Computed values

crystal & symmetry & case & measured & theory & remark & result \\
\hline
Co$_{3}$IrSc$_{2}$ (0001) surface & R-3m & top layer half a plane of Ir, then Sc & - & r2SCAN & - & site-projected magnetic moment of the outermost Co atoms 1.75 μ_B \\
SSe$_{3}$TeZn$_{5}$ & Cm & - & - & PBEsol & doubtful & average electronic part of the relative permittivity 7.585; n$_{avg}$ (long-wavelength limit, mean over directions) 2.754 \\
AlB2-type yttrium diboride & P6/mmm & - & - & BEEF-vdW, with its ensemble's spread & - & formation energy -0.59 eV atom⁻¹ \\
GaN$_{3}$Sr$_{3}$ (10-11) surface & P6$_{3}$/m & top layer Sr, then N & - & r2SCAN & - & outward displacement of the outermost Sr atoms relative to the slab centre -0.18 angstrom \\
Cu$_{3}$FS & P31c & - & - & r²SCAN+rVV10 & - & formation energy -0.62 eV atom⁻¹ \\
Cs3Tb2DyS6 & C2/m & Zr on Tb's site & - & r²SCAN+rVV10 with HSE06 band edges & further charges may be stable & ZPL position for hole capture by a center of charge 0 2.50 eV; lattice relaxation energy for hole capture by the 0 charge state 0.37 eV; avg. phonon energy (h⁺ capture at q = 0) 33 meV; lower bound on the electron–phonon coupling strength (Huang–Rhys S) for hole capture at defect charge 0 11.3; classical barrier height E$_{b}$ for nonradiative h⁺ capture at q = 0 3.04 eV; peak emission energy E$_{em}$ for hole capture at charge 0 (if radiative) 2.13 eV \\
C8H7N3 & P21/c & - & - & r²SCAN+rVV10 & - & formation energy -0.03 eV atom⁻¹ \\
HgP$_{2}$ & C2/m & - & - & rev-vdW-DF2 & - & DOS near E$_{F}$ (about ±0.2 eV) 0.355 states/eV per atom; average Fermi velocity 7.484 10⁵ m/s \\
CuSiO3·H2O & R-3 & - & volume 9.99 Å³/atom (diffraction) & revPBE & - & volume 10.6 Å³/atom \\
CaF2 & Fm-3m & vacancy of Ca next to a vacancy of Ca & - & PBE0 & v_Ca–v_Ca(-3) may not be converged; v_Ca–v_Ca(-4) may not be converged & ε(3-/4-) − E$_{v}$ 4.03 eV \\
Sc6Os6Ge3SiB2 & P-6 & - & - & r2SCAN & - & net magnetic moment μ 0.00 μB per atom \\
N$_{2}$TiW & P4/mmm & - & - & r2SCAN & - & elastic stiffness C11 493 GPa; elastic stiffness C12 378 GPa; elastic stiffness C13 159 GPa; elastic stiffness C33 701 GPa; elastic stiffness C44 88.8 GPa; elastic stiffness C66 249 GPa \\
Ag$_{2}$BaGeSe$_{4}$ & I222 & - & - & HSE06+SOC & - & 600 K conductivity-to-relaxation-time ratio (undoped) 0.00033 ×10¹⁸ per Ω m s; 900 K conductivity-to-relaxation-time ratio (undoped) 0.013 ×10¹⁸ per Ω m s \\
MgMnS$_{4}$Zr & Imma & - & - & r2SCAN & - & m*$_{DOS}$ (electrons) 0.73 mₑ; N$_{c}$ at 300 K 1.6e+19 cm⁻³; separation between the lowest conduction band and the next one of the same spin 0.00 eV; effective mass of holes 1.2 mₑ; m$_{dh}$* 1.5 mₑ; effective density of states in the valence band at 300 K 4.5e+19 cm⁻³ \\
AlInN$_{4}$Sc$_{2}$ & R-3m & +1.5% biaxial strain parallel to (0001), zero out-of-plane strain & - & DD-r²SCANH & - & calculated E$_{g}$ 2.59 eV \\
Br$_{8}$C$_{12}$N$_{4}$S$_{2}$ & C2/m & - & - & HSE06+D3(BJ) & - & DOS near E$_{F}$ (about ±0.4 eV) 0.209 states/eV per atom \\
Ba3BiN2 & Cmcm & - & - & r²SCAN+rVV10 & - & volume 30.5 Å³/atom \\
In2VO5 & Cmcm & (001) surface, 15.4 Å film & - & PBEsol & - & surface energy γ 0.69 J m-2 \\
AsCl$_{2}$F & Cm & P = 4.5 GPa & - & rVV10 & without LO-TO splitting & highest Γ-point phonon frequency 448 cm-1 \\
C8H32N4O16P4 & I-4 & - & - & r²SCAN+D3(BJ) & - & average electron effective mass 1.03 mₑ \\
pyrochlore Eu$_{2}$O$_{7}$Pt$_{2}$ & - & - & - & r2SCAN & - & bulk modulus K 195 GPa \\
Cmcm ZrGe2(010) on R-3m YOF(0001) & - & - & - & r²SCAN+rVV10 & this method failed a lab check: work of separation & separation work 0.55 J m-2 \\
CaPd$_{2}$Sn$_{2}$ & P4/nmm & - & - & r2SCAN & - & plasma frequency 5.23 eV; root-mean-square Fermi velocity 7.41 ×10⁵ m/s; electrical resistivity times electron MFP 13.6 ×10⁻¹⁶ Ω m²; smallest principal plasma frequency 3.57 eV; ħω_p (max) 5.89 eV; ρ × λ (best axis) 10.5 ×10⁻¹⁶ Ω m² \\
P$_{2}$S$_{6}$Sc & R3 & at T = 600 K & - & r²SCAN+rVV10 & metallic, and in good metals electrons carry most of the heat; the lattice part leaves out scattering by electrons, so may be too high & grain-interior phonon thermal conductivity parallel to a at 100 nm grain size 1.6 W m⁻¹ K⁻¹; κ$_{L}$ ∥ b (within one 100 nm grain) 1.6 W m⁻¹ K⁻¹; lattice thermal conductivity κ$_{L}$ of an individual 100 nm crystallite along the c axis 0.53 W m⁻¹ K⁻¹ \\
TlScPuBr6 & P-31c & - & - & r²SCAN+U & - & magnitude of the Sc spin magnetic moment with spin-orbit coupling 0.23 μ_B; magnitude of the Pu spin magnetic moment with spin-orbit coupling 5.20 μ_B; total spin moment (SOC included) 5.86 μB per formula unit \\
Au$_{4}$In & P2$_{1}$/c & - & - & r2SCAN & - & Au–Au nearest-neighbor distance 2.79 angstrom; Au–In nearest-neighbor distance 2.80 angstrom \\
AlNi$_{4}$Si & Pmc2$_{1}$ & - & - & r2SCAN & - & volume 10.9 Å³/atom \\
CuBr-IV & P4/nmm & - & CuBr (γ, F-43m): band gap 2.91 eV (298 K, direct) & HSE06 & - & calculated E$_{g}$ 2.52 eV \\
indium phosphide & - & complex of N at the P position and a vacancy on the In sublattice & - & r2SCAN & N_P–v_In(0) can rearrange into a lower defect; the host may rearrange around N_P–v_In(0); N_P–v_In can rearrange into a lower defect & metastable ε(0/1-) − E$_{v}$ 0.26 eV \\
ordered Ga$_{0.5}$Al$_{0.5}$N & P3m1 & - & - & ensemble Monte Carlo (on r²SCAN's valleys corrected by HSE06) & - & relative decrease in electron velocity between the peak-velocity field and twice that field 32 %; electron peak velocity v$_{peak}$ 2.83 10⁷ cm/s; E-field to attain 90% of max. electron velocity 200 kV/cm; electron mobility parallel to the electric field (Monte Carlo) 1400 cm² V⁻¹ s⁻¹; field E$_{p}$ at the maximum of the electron velocity-field characteristic 290 kV/cm; average carrier energy for electrons under a 300 kV/cm applied field 0.511 eV \\
triclinic CaGe$_{2}$O$_{5}$ & - & Se at the O position (site 3 of 5), doped with 3.33% selenium & - & HISS & doubtful: the cell isn't fully relaxed & calculated largest gap near E$_{F}$ 4.787 eV; calculated E$_{LUMO}$ − E$_{HOMO}$ 4.787 eV \\
YPt2GeSi & P4/nmm & - & - & r2SCAN & - & modulus of rigidity 32.9 GPa; Young modulus 92.0 GPa; Poisson's coefficient ν 0.40; ρ 10.8 g/cm³; bulk modulus 152 GPa; universal anisotropy index (5G_V/G$_{R}$ + K$_{V}$/K$_{R}$ − 6) 1.6 \\